NbTa₅C₂N₄ in Amm2 / r2SCAN / heat of formation: -1.05 eV per atom
VHfSi₂C₄ in P3m1 / HSE06 / heat of formation: -0.07 eV per atom
Pb₈S₃SeTe₄ in R-3m / rev-vdW-DF2 / heat of formation: -0.58 eV per atom
L12 Pd₃Ti in Pm-3m / rVV10 / heat of formation: -0.61 eV per atom [measured: Pd3Ti (P63/mmc): formation enthalpy -260 kJ/mol (powder, direct synthesis calorimetry)]
Pt₄Ni₃Co₂ in C2/m / r2SCAN / heat of formation: -0.09 eV per atom
Mn₃W₄ in R-3m / LDA (remark: doubtful: it includes the strain energy of another functional's geometry) / heat of formation: 0.30 eV per atom
C15 Fe₂Lu, using the r²SCAN-relaxed structure / RPA / heat of formation: -0.08 eV per atom
Sn₂RuSc₃LaCa in P4/mmm / r2SCAN / heat of formation: -0.75 eV per atom
PtBa₃O₄ in I4/mmm / WC (remark: doubtful: it includes the strain energy of another functional's geometry) / heat of formation: -2.10 eV per atom
Np₂UTl₃Te₆ in C2/m / r²SCAN+rVV10 / heat of formation: -0.96 eV per atom
GaCuLaSc in F-43m / r2SCAN / heat of formation: -0.36 eV per atom
GaAuTiSc in P4mm / LDA / heat of formation: -0.59 eV per atom
bütschliite K₂CaC₂O₆ / revPBE+D3 / heat of formation: -2.04 eV per atom
RhMoTiTa in P4mm / SCAN / heat of formation: -0.51 eV per atom
calcium hexafluorotitanate in Fm-3m / LDA / heat of formation: -3.83 eV per atom
Ti4TaGe3 in I4/mcm / r2SCAN / heat of formation: -0.66 eV per atom
V11W2 in R-3m / r2SCAN / heat of formation: 0.02 eV per atom
MoWS₄ in Pm / HSE06+D3 / heat of formation: -0.94 eV per atom
NaZn(CO₃)(OH) in Pc / r2SCAN / heat of formation: -1.61 eV per atom
MoTa₃Si₂ in Fmm2 / PET-OMat-S (machine-learned potential) / heat of formation: -0.49 eV per atom
SnIn₂STe₂ in P3m1 / HSE06 / heat of formation: -0.32 eV per atom
Np₂Cs₃Br₉ in R-3c / r²SCAN+U / heat of formation: -2.03 eV per atom
Ba₂GeTe₂Se₂ in P2₁/m / r²SCAN+rVV10 / heat of formation: -1.45 eV per atom
cubic perovskite potassium manganese fluoride / r²SCAN+rVV10 / heat of formation: -3.03 eV per atom